[DFT-PBE] Cd2As3I (#15): formation energy from the elements = -0.22 eV/atom
[G0W0@r2SCAN (with r2SCAN's spin-orbit coupling added)] RhTe6Br3 (#167): computed smallest direct gap from G0W0 with spin-orbit coupling = 1.72 eV, computed energy of the minimum direct gap above Eg in G₀W₀ with SO coupling = 0.23 eV
[DFT-PBEsol] LiSr2Pt2 (#71): density = 8.36 g cm⁻³, D(EF) = 0.35 per eV per atom
[hybrid DFT (HSE06)] Bi2WO6 (I-42m): computed direct gap Eg^dir = 4.10 eV
[DFT (r2SCAN)] Tl2HgS2 (#61): net magnetic moment μ = 0.00 μB per atom
[GLLB-SC] rhombohedral MoS2, 2D sheet, 2 layers thick: computed band gap Eg = 1.70 eV
[DFT-PBEsol] PtCoAl2 (#123): density of states N(E) averaged over approximately EF ± 0.2 eV = 0.374 states/eV per atom, average electron speed at the Fermi level = 5.902 10⁵ m/s, spin polarization near EF = 16.27 %, arithmetic mean of the Voigt and Reuss shear moduli = 72.51 GPa, Young's modulus (Voigt–Reuss–Hill average) = 193.4 GPa, stiffness matrix element C11 = 232.7 GPa
[DFT (r2SCAN)] Th2SnTe (#225): cell volume per atom = 29.3 Å³/atom
[PET-OMAD-S (machine-learned potential)] CdZn2S2Te (#156): stiffness matrix element C44 = 19.69 GPa, Poisson's ratio (Voigt–Reuss–Hill average) = 0.331, longitudinal sound velocity vl (polycrystalline) = 4.207 km/s, polycrystalline transverse sound velocity = 2.113 km/s, θD^el = 244.9 K
[DFT-PBE] Eu2AuAs (#225): net magnetic moment μ = 3.50 μB per atom
[DFT (r2SCAN)] HfFe2Si2 (I4/mmm): bulk modulus B0 = 167 GPa
[r2SCAN+rVV10] TlLu(SO4)2 (#147): frequency of the lowest-lying optic mode at the zone centre = 38 1/cm, maximum zone-center phonon frequency with LO-TO splitting = 1275 1/cm
[PET-OMAD-S (machine-learned potential)] Ba2Mg4Bi3As (Cm): cell volume per atom = 31.6 Å³/atom
[hybrid DFT (HSE06)] ordered Mg0.5Cd0.25Zn0.25S (#12): computed band gap Eg = 2.32 eV
[DFT (r2SCAN)] YRu3Si2 (#74): density = 7.83 g cm⁻³, E_compound − E_competing phases = 101 meV atom⁻¹, energy of cohesion = 6.10 eV/atom, D(EF) = 0.76 per eV per atom
[DFT (LDA)] ordered MoSe0.5Te1.5 (#11), 2D sheet, 2 layers thick: cleavage energy Ecl = 0.25 J m⁻²
[a learned potential, harmonic, on a structure that the potential relaxed and DFT didn't] Na3PO4 (P213): MLIP-predicted lowest ω_opt(Γ) (< 0 if imaginary) = -91 1/cm, MLIP highest zone-center phonon frequency without the non-analytical correction = 1132 1/cm, phonon ω_min over cell-doubling q (ML potential, < 0 if imaginary) = -95 1/cm, MLIP minimum phonon frequency ω_min (negative if imaginary, otherwise 0) = -97 1/cm, maximum phonon frequency (machine-learning potential) = 1158 1/cm
[r2SCAN+U] Li5Ti3O8 (P2/m): density = 3.56 g cm⁻³, E_compound − E_competing phases = 6 meV atom⁻¹
[r2SCAN+D3(BJ)-ATM] V3NbN4 (#123): formation energy from the elements = -1.15 eV/atom
[r2SCAN+rVV10] Rb2Tl8S5 (C2/m): density = 6.88 g cm⁻³, E_compound − E_competing phases = 29 meV atom⁻¹, energy of cohesion = 2.97 eV/atom
[DFT-PBEsol] LaMgSiAs (P-3m1): ρ(300 K) = 33.7 uOhm cm
[DFT (r2SCAN)] LiBa2CuF6 (#225): cell volume per atom = 13.6 Å³/atom
[DFT-PBEsol] CuAu-ordered In0.5Ga0.5P (#115), (001) plane strained biaxially by +2%: average electron effective mass = 0.07 m0 [observed: In0.5Ga0.5P (alloy, F-43m): electron mass = 0.092 m_e (film, optically detected cyclotron resonance)]
[golden rule on k·p from HSE with spin-orbit coupling, exact exchange interpolated by composition] InSb at a strain of +0.5%: B_rad = 0.308 10⁻¹⁰ cm³/s
[DFT (r2SCAN)] CaTa2O6 (#147): computed direct gap Eg^dir = 4.80 eV
[r2SCAN+U] MnP2O7 (#205): highest magnetic moment on any atom = 2.53 Bohr magnetons, net magnetization = 0.29 T
[DFT (r2SCAN)] hexagonal elpasolite Cs2NaAlF6 (remark: without LO-TO splitting): ω_max(Γ) = 623 1/cm
[r2SCAN+U] delafossite CuFeO2: computed band gap Eg = 0.93 eV [observed: band gap = 1.5 eV (p-type)]
[DFT (r2SCAN)] RbLuF4 (P4/mmm): net magnetic moment μ = 0.00 μB per atom
[DFT-PBE] LiAlSn (#186): density = 3.89 g cm⁻³, E_compound − E_competing phases = 46 meV atom⁻¹, energy of cohesion = 2.91 eV/atom, D(EF) = 0.08 per eV per atom
[AM05] antifluorite K2Se: average electron effective mass = 0.33 m0
[DFT (r2SCAN)] HfMn6Ir6 (Cmmm): formation energy from the elements = -0.51 eV/atom